Simulation summary

In experiments on In (I4/mmm) at ambient pressure, the volume is 26.02 Å³/atom (diffraction). Within GGA-PBEsol, In (space group I4/mmm) (at 2 GPa) is found to have a V/N of 24.6 A^3/atom. Within r2SCAN+rVV10, ZnSrBaN₂ (space group #123) is found to have an incompressibility of 67 GPa. SnSiO4 (space group Pmn21) (-1% biaxial strain in the (001) plane) was studied in PET-OMat-S (machine-learned potential), where its strain energy Es equals 2.223 meV per atom and its mean in-plane normal stress in the tension-positive convention equals -3.488 GPa. ThZr2B6 (space group P6/mmm) was studied in r²SCAN, where its V/N equals 11.3 A^3/atom. Lu₂LiRbO₄ (space group #38) was studied in r2SCANh, where its total magnetic moment per atom equals 0.00 μB/atom. Experimentally, FeTiH2 (P2/m) has a volume of 7.78 Å³/atom (diffraction). γ-FeTiH₂ (space group #65) (spin polarization neglected) was studied in GGA-PBE, where its V/N equals 7.5 A^3/atom. Within GGA-PBE, α-zirconium is found to have a density of states within about 0.4 eV of the Fermi energy of 1.121 states/eV per atom. Within r2SCAN+rVV10, K₃RbS₆ (space group #8) is found to have a theoretical lowest direct bandgap of 1.65 eV.